Simulation summary

formula, space group, functional, remark, orientation-averaged shear modulus G [GPa], Young's modulus of a randomly oriented polycrystal [GPa], ν (polycrystalline), elastic modulus C11 [GPa], elastic modulus C12 [GPa], elastic modulus C13 [GPa], lab value
wulfenite (MoPbO4), I4_1/a, HSE06+D3, D3 may have made this false, 27.5, 73.5, 0.335, 114, 70.5, 51.9, "shear modulus 24.5 GPa (wulfenite, single crystal, 298 K, isotropic average), Young's modulus 66 GPa, Poisson's ratio 0.348 (298 K, Hill average from single-crystal elastic constants, ultrasonic pulse), C11 109 GPa (wulfenite, 298 K), C12 68 GPa (wulfenite, 298 K), C13 53 GPa (wulfenite, 298 K)"
orthorhombic BeSiN2, -, revPBE+D3, -, 180, 430, 0.194, 514, 130, 81.0, -
mullite-type Ga4Bi2O9, -, revPBE+D3, -, 51.1, 129, 0.261, 119, 66.0, 52.6, -
rock-salt PbTe, Fm-3m, B3LYP, -, 23.4, 57.7, 0.234, 91.7, 8.3, 8.3, "shear modulus 21.1 GPa (300 K, ultrasonic pulse-echo), Young's modulus 56.9 GPa, Poisson's ratio 0.28 (300 K, from measured sound speeds, ultrasonic pulse-echo), C11 107.95 GPa (single crystal, 303.2 K), C12 7 GPa (single crystal, 300 K)"